Calculated properties

Calculations on Co3PdSe4S4 (C2/m) with r2SCAN+rVV10 yield a formation energy from the elements of -0.38 eV atom⁻¹.

With HSE06+SOC, we obtain for free holes in ordered Ba2SiTe2.5Se1.5 (P1) a maximum S²σ/τ at 300 K of 3.8 ×10¹⁰ W/(m K² s), a maximum S²σ/τ at 600 K of 10 ×10¹⁰ W/(m K² s) and a maximum S²σ/τ at 900 K of 15 ×10¹⁰ W/(m K² s).

With hybrid DFT (HSE06), we obtain for MnSn4Se5 (I4) a calculated min. direct gap of 0.76 eV and a calculated band gap including spin-orbit coupling of 0.59 eV.

Calculations on Zr5FeBi2 (Pbam) with DFT (r2SCAN) yield a DOS at the Fermi level of 0.59 per eV per atom.

With AM05, we obtain for Hf2CN(110) surface (P4/nmm) (11.4 Å film) an E_vac − E_F of 2.66 eV.

With r2SCAN with HSE06 band edges, we obtain for In vacancy in chalcopyrite AgInS2 (I-42d) (remark: further charges may be stable) a number of unpaired electrons in the +2 charge state of 1, a number of unpaired electrons in the +1 charge state of 0.00, a number of unpaired electrons in the 0 charge state of 1, a number of unpaired electrons in the -1 charge state of 0.00, a number of unpaired electrons in the -2 charge state of 1 and a number of unpaired electrons in the -3 charge state of 0.00.

With r2SCAN+rVV10, we obtain for germanium-antimony-selenium glass (5 at.% Ge, 27 at.% Sb and 68 at.% Se) (remark: a learned potential made the glass; its conductivities tend to be high) a k_min(300 K) in the Cahill-Pohl model of 0.27 W/(m·K), a high-T Cahill-Watson-Pohl minimum thermal conductivity of 0.27 W/(m·K), a longitudinal sound velocity of 2.25 km/s and a transverse acoustic velocity of 1.23 km/s.

With r2SCAN+rVV10, we obtain for a neutral O interstitial in RuCuZn2 (C2/m) (36-atom cell) a N(E) within ~0.4 eV of E_F of 0.536 states/eV per atom.

Calculations on CuMn5Se8 (F-43m) with DFT (r2SCAN) yield a formation energy from the elements of -0.72 eV atom⁻¹.

Calculations on selenium on the thallium site in TlDySe2 (R-3m) with r2SCAN+rVV10 with HSE06 band edges (remark: further charges may be stable; 4f levels left out) yield a (-/0) charge transition level above the VBM of 0.01 eV, a (-/0) charge transition level below the CBM of 1.69 eV, a (3-/-) charge transition level above the VBM of 1.00 eV and a (3-/-) charge transition level below the CBM of 0.70 eV.

With r2SCAN+rVV10, we obtain for SrAg3As2 (C2/m) a density of 7.32 g cm⁻³, a cohesive energy per atom of 3.31 eV atom⁻¹ and a total DOS at the Fermi energy of 0.562 per eV per atom.

With DFT (r2SCAN), we obtain for Ti8Co3Ag (P4/mmm) (remark: metallic, and in good metals electrons carry most of the heat) a bulk/shear modulus ratio of 1.87, a speed of sound (longitudinal) of 6.11 km/s, a transverse sound velocity of 3.42 km/s, a mean sound velocity v_m of 3.80 km/s, a Debye characteristic temperature of 458 K and a theoretical minimum κ_L of 1.2 W/(m·K).

Calculations on CoGa3 (P42/mnm) with r2SCAN+rVV10 yield a formation energy from the elements of -0.20 eV atom⁻¹. Experiment gives CoGa3 (P42/mnm) a formation enthalpy of -117.6 kJ/mol (powder, 298 K, direct synthesis calorimetry).

With DFT (r2SCAN), we obtain for Zr2Co2Ge2C (C2/m) a saturation magnetisation μ_0M_s of 0.24 T and a spin polarization ratio at the Fermi level of 7 %.

Calculations on La2GdSb3 (P-3m1) with r2SCAN+rVV10 yield a magnitude of the Gd spin magnetic moment with spin-orbit coupling of 7.05 μB and a total spin mag. moment incl. SO coupling of 6.97 μB per formula unit.

With r2SCAN+rVV10 with HSE06 band edges, we obtain for an oxygen interstitial in Pd(IO3)2 (Pbca) a (+/2+) charge transition level above the VBM of 0.41 eV, a (+/2+) charge transition level below the CBM of 2.44 eV, a (0/+) charge transition level above the VBM of 0.81 eV, a (0/+) charge transition level below the CBM of 2.04 eV, a (-/0) charge transition level above the VBM of 1.62 eV and a (-/0) charge transition level below the CBM of 1.24 eV.

With DFT (r2SCAN), we obtain for TlCeP2S6 (P21/c) a Bader partial charge averaged over Tl sites of 0.69 e, a Bader partial charge averaged over Ce sites of 1.95 e, a Bader partial charge averaged over P sites of 1.39 e and a Bader partial charge averaged over S sites of -0.90 e.

With r2SCAN+rVV10 with HSE06 band edges, we obtain for the beryllium telluride (100)/strontium orthotitanate (001) interface, coincidence cell 2 an E_v(BeTe) - E_v(Sr2TiO4) of 3.12 eV and an E_c(BeTe) - E_c(Sr2TiO4) of 1.97 eV.

With DFT (r2SCAN), we obtain for FeNi2Pt9 (P4/mmm) a Drude plasma energy ħΩ_p of 5.48 eV, an RMS Fermi velocity of 3.85 ×10⁵ m/s, a resistivity–mean free path product (ρλ) of 7.73 ×10⁻¹⁶ Ω m², a lowest free-carrier plasma energy of 4.99 eV, a highest plasma frequency ω_p in any direction of 5.71 eV and a best-axis ρλ of 7.08 ×10⁻¹⁶ Ω m².

Calculations on SrIn2 (P63/mmc) with DFT (r2SCAN) yield a root mean square atomic displacement (Sr, ∥ c, 298 K) of 0.103 Å, a root-mean-square displacement of strontium perpendicular to the c axis at 298 K of 0.110 Å, a root mean square atomic displacement (In, ∥ c, 298 K) of 0.116 Å and a root-mean-square displacement of indium perpendicular to the c axis at 298 K of 0.097 Å.

With r2SCAN0, we obtain for Sr23Ca8YO32 (P4/mmm) a net magnetic moment μ of 0.00 μ_B/atom.

With DFT (r2SCAN), we obtain for Ba2AgSi3(010) surface (Fddd) (terminated by a half-occupied layer of Ba over AgSi2) an E_vac − E_F of 2.15 eV.

Calculations on Rb2Pt3S4 (Fmmm) with r2SCAN+rVV10 yield a Bader partial charge averaged over Rb sites of 0.83 e, a Bader partial charge averaged over Pt sites of 0.14 e and a Bader partial charge averaged over S sites of -0.52 e.

With r2SCAN+U, we obtain for V4(P4O13)(PO4)(P2O7) (P-1) a hole eff. mass (9° from bc-plane normal) of 28 m_e.

With r2SCAN+rVV10, we obtain for BaPd3Bi (Imma) an interband imaginary permittivity ε″ at 3 eV of 9.3 and an interband imaginary permittivity ε″ at 5 eV of 4.5.

Calculations on Pb2PdF6 (Cmce) with DFT (r2SCAN) yield an electron effective mass m_n* (density of states) of 2.7 m_e, a 300 K effective density of conduction-band states N_C of 1.1e+20 per cm³, a splitting between the lowest and second-lowest conduction bands of 0.00 eV, a hole effective mass of 30 m_e, a m_h* (DOS) of 21 m_e and a 300 K effective density of valence-band states N_V of 2.5e+21 per cm³.

Calculations on CsMnVCl6 (P312) with v2-sregTM yield a net magnetic moment μ of 0.78 μ_B/atom.

Calculations on Zr2Zn2In (Cmmm) with DFT (r2SCAN) yield a magnitude of e²qQ/h at the Zn site of 8.75 MHz, a maximum zinc nuclear quadrupole resonance (NQR) frequency of 2.34 MHz, a zz component of the In electric-field-gradient tensor in its principal axis system of 10.3 ×10²¹ V/m², a (V_xx − V_yy)/V_zz at the In site of 0.72, a magnitude of e²qQ/h at the In site of 193 MHz and a maximum indium nuclear quadrupole resonance (NQR) frequency of 30.8 MHz.

With DFT (r2SCAN), we obtain for NiV2S4 (Fd-3m) a volume dependence of the magnetic moment, ∂ln m/∂ln V of 2.16 and a bulk modulus of 84.9 GPa.

Calculations on K3Be2PaO6 (P-3m1) with DFT (r2SCAN) yield a n(K 3p) per atom summed over filled states of 5.9, an occupied K 3p band center relative to the valence band maximum of -12.47 eV, a n(Pa 6d) per atom summed over filled states of 1.7, an occupied Pa 6d band center relative to the valence band maximum of -2.86 eV, a n(Pa 5f) per atom summed over filled states of 1.5 and an occupied Pa 5f band center relative to the valence band maximum of -1.73 eV.

With DFT (r2SCAN), we obtain for Ni2GaSi3 (Pn-3m) a volume per atom of 13.3 Å^3/atom.

With DFT (r2SCAN), we obtain for Ti3RhIr2 (P4/mmm) a mean atoms-in-molecules (AIM) basin volume for Ti of 9.1 Å^3, a mean atoms-in-molecules (AIM) basin volume for Rh of 19.6 Å^3 and a mean atoms-in-molecules (AIM) basin volume for Ir of 20.9 Å^3.